Calculated properties

| formula | space group | system | theory | remark | result | experimental value |
|---|---|---|---|---|---|---|
| GaAsSb (Sb content 37.5%)/AlGaAs (Al content 75%) heterojunction, (001) orientation, at the in-plane lattice constant of GaAs | - | - | HSE06 with spin–orbit coupling | - | CBO (Al0.75Ga0.25As relative to GaAs0.625Sb0.375) 0.110 eV; VBO (GaAs0.625Sb0.375 relative to Al0.75Ga0.25As) 0.992 eV; computed band gap of GaAs0.625Sb0.375 0.859 eV; computed band gap of Al0.75Ga0.25As 1.961 eV | - |
| orthorhombic indium aluminum sulfide InAlS3 | #36 | - | SevenNet-l3i5+D3(BJ) (machine-learned potential) | - | lowest zone-centre optic mode frequency (negative when imaginary) 37.31 1/cm | - |
| GdZn2Al2 | I4/mmm | - | PET-OMat-S (machine-learned potential) | - | lowest zone-centre optic mode frequency (negative when imaginary) 96.25 1/cm | - |
| SrCa3O4 | Pm-3m | - | rigid-ion Morse (force field) | - | SrO–CaO mixing energy (Fm-3m endmembers as reference) 45.14 meV per atom | - |
| B4 MgSe | - | vanadium at the Mg position, growth conditions most conducive to defect formation | r2SCAN+rVV10 with HSE06 band edges | - | charge-state +3 formation energy (EF at the VB maximum) -0.27 eV; charge-state +2 formation energy (EF at the VB maximum) -0.71 eV; charge-state +1 formation energy (EF at the VB maximum) -0.66 eV; charge-state 0 formation energy (EF at the VB maximum) 1.32 eV; charge-state -1 formation energy (EF at the VB maximum) 5.21 eV | - |
| orthorhombic La-Ni-Cu-Zn compound LaNiCuZn2 | #44 | - | DFT (r2SCAN) | - | worst-axis ρ0λ 24.0 ×10⁻¹⁶ Ω m² | - |
| tetragonal niobium arsenide NbAs | #109 | - | DFT-PBEsol | without LO-TO splitting | highest phonon wavenumber at q = 0 (without LO–TO splitting) 274 1/cm | highest zone-centre phonon 268.2 cm⁻¹ (non-centrosymmetric body-centred tetragonal (NbAs type), single crystal, 300 K, polarized micro-Raman) |
| monoclinic NbSbTe | #12 | (001) face | r2SCAN+rVV10 | - | E_surf 0.30 J/m^2 | - |
| AgZnSbO4 | I-4 | - | DFT (r2SCAN) | - | lowest zone-centre optic mode frequency (negative when imaginary) 45.77 1/cm | - |
| SrPd2GaSb | P4/nmm | - | DFT (r2SCAN) | - | absorption cross section per unit volume of a small sphere in water from 400 to 700 nm 34 μm²/μm³; absorption cross section per unit volume of a small sphere in water from 700 to 1350 nm 6.1 μm²/μm³ | - |
| rhombohedral barium lanthanum tantalum oxide Ba2LaTaO6 | #148 | uniaxial [1-100] strain of +1.5%, laterally clamped | BEEF-vdW | doubtful | effective mass of electrons 0.94 m0 | - |
| monoclinic Fe4P3O15H3 | #15 | - | r2SCAN+U | - | hole eff. mass (b direction) 2.1 m0; hole effective mass at 31° from [101] 2.5 m0; hole effective mass at 18° from [10−1] 4.7 m0 | - |
| orthorhombic CdCu2GeSe2S2 | #42 | hole carriers | r2SCAN with spin–orbit coupling | The undoped crystal's own electrons and holes change the coefficient by 10 μV/K or more up to 10¹⁸ per cm³ at 600 K and up to 10¹⁹ at 900 K, and the second set's often at heavier doping and lower temperature too. Those values, of which some even have their sign reversed, hang on the gap, and on giving electrons and holes the same relaxation time. r2SCAN usually makes a gap too narrow. HSE06 gives these bands a gap of 1.19 eV | maximum PF/τ at room temperature 16 ×10¹⁰ W/(m K² s); maximum PF/τ at 600 K 49 ×10¹⁰ W/(m K² s); maximum PF/τ at 900 K 76 ×10¹⁰ W/(m K² s) | - |
| AlV2C MAX phase | #194 | Mn at the vanadium position, substituted fraction x = 1/16 | DFT-PBEsol | - | density of electronic states g(E) within roughly 0.4 eV on either side of the Fermi level 0.579 states/eV per atom | - |
| trigonal tantalum zirconium carbide Ta4Zr2C3 | #157 | - | SevenNet-l3i5 (machine-learned potential) | doubtful: the cell is unstable against strain in DFT | bulk modulus B0 203 GPa | - |
| cubic nickel silver nitride Ni3AgN | #221 | ε_biax = +3% in the (001) plane | hybrid DFT (HSE06) | doubtful | energy difference ΔE with respect to the unstrained lattice 2.433 meV per atom; average in-plane stress (tensile positive) 2.966 GPa | - |
| P42/mnm RuO2(110) on Cmcm HfSi2(001), fit 2 | - | - | r2SCAN+rVV10 | - | interfacial work of separation 3.29 J/m^2; minimum interfacial distance 1.60 angstrom; contact potential difference (CPD) 1.15 eV | - |
| tetragonal Ag-Zn-Al compound AgZnAl2 | #99 | - | DFT (r2SCAN) | - | mean Bader effective charge QB of Ag -0.47 e; mean Bader effective charge QB of Zn -0.18 e; mean Bader effective charge QB of Al 0.32 e | - |
| LiEuPS4 | I41/acd | at 300 K | DFT (r2SCAN) | - | a-axis κph within one 100 nm crystallite 0.88 W/(m K); intragrain lattice thermal conductivity along b for a grain size of 100 nm 0.88 W/(m K); grain-interior phonon thermal conductivity parallel to c at 100 nm grain size 0.60 W/(m K) | - |
| monoclinic Cu-Au-Al compound Cu2Au8Al | #12 | - | DFT (r2SCAN) | metallic, and in good metals electrons carry most of the heat | B/G 6.34; compressional wave velocity 3.36 km s⁻¹; vt 1.21 km s⁻¹; average speed of sound 1.38 km s⁻¹; Debye temperature (ΘD) 162 K; κL,min 0.50 W/(m K) | - |
| monoclinic ordered GeSe0.2S0.8 | #12 | - | HSE06 with spin–orbit coupling | - | σ/τ in the direction of maximum conductivity at zero doping and T = 300 K 0.11 ×10¹⁸ per Ω m s; σ/τ in the direction of maximum conductivity at zero doping and T = 600 K 1.2 ×10¹⁸ per Ω m s; σ/τ in the direction of maximum conductivity at zero doping and T = 900 K 3.5 ×10¹⁸ per Ω m s; undoped conductivity-to-relaxation-time ratio in the second most conductive principal direction at room temperature 0.10 ×10¹⁸ per Ω m s; undoped conductivity-to-relaxation-time ratio in the second most conductive principal direction at 600 K 1.1 ×10¹⁸ per Ω m s; undoped conductivity-to-relaxation-time ratio in the second most conductive principal direction at 900 K 3.4 ×10¹⁸ per Ω m s | - |
| monoclinic silver cadmium aluminum telluride AgCdAlTe3 | #8 | - | r2SCAN+rVV10 | - | minimum Al–Te interatomic distance 2.57 angstrom; minimum Ag–Te interatomic distance 2.75 angstrom; minimum Cd–Te interatomic distance 2.79 angstrom | - |
| monoclinic manganese indium zirconium sulfide MnIn2Zr2S6 | #12 | - | DFT (r2SCAN) | - | modulus of rigidity (G) 22.6 GPa; Young modulus 56.6 GPa; Poisson's ratio ν 0.25; crystal density 4.12 g cm⁻³; B 37.2 GPa; elastic anisotropy index Aᵁ 0.65 | - |
| fingerite (V6Cu11O26) | - | - | DFT (r2SCAN) | - | lattice vibrational free energy at 50 K 68 meV per atom; lattice vibrational free energy at 100 K 67 meV per atom; lattice vibrational free energy at 200 K 57 meV per atom; lattice vibrational free energy at 298 K 40 meV per atom; lattice vibrational free energy at 600 K -47 meV per atom; lattice vibrational free energy at 1000 K -218 meV per atom | - |
| SrCa2V2O8 | R-3 | - | DFT (r2SCAN) | - | valence-band separation Ev1 − Ev2 0.00 eV | - |
| Lu3Si5/Si (001) Schottky contact, with segregated Sn | - | - | DFT (r2SCAN) | - | interfacial energy σ 0.91 J/m^2 | - |
| Cd4Sn3Se2Te5 | R3m | - | DFT-PBEsol | - | density of electronic states g(E) within roughly 0.4 eV on either side of the Fermi level 0.199 states/eV per atom | - |
| tetragonal In2GeSe | #122 | - | r2SCAN with spin–orbit coupling | - | SOC-induced valence-band spin splitting 4 meV; conduction band spin-splitting energy 0.00 meV; k-linear conduction-band spin-splitting coefficient 0.79 eV Å | - |
| Ga2GeTe | I-42d | - | r2SCAN+rVV10 | - | net spin moment 0.00 μ_B/atom | - |
| orthorhombic magnesium tantalum nitride Mg2TaN3 | #36 | - | DFT (r2SCAN) | - | largest principal value of the r2SCAN BTE lattice thermal conductivity tensor at room temperature 37.59 W/(m K) | - |
| orthorhombic Bi2O5Te | #39 | - | DFT (r2SCAN) | - | V/N 16.8 Å³ per atom | volume 16.48 Å³/atom (diffraction) |
| non-crystalline 24.7Ga2O3–38.7ZnO–28SnO2–8.7Al2O3 (mol%) | - | - | r2SCAN+rVV10 | a learned potential made the glass | average BEC of Al 2.81 e; average BEC of Ga 2.96 e; average BEC of O -1.99 e; average BEC of Sn 3.90 e; average BEC of Zn 2.11 e | - |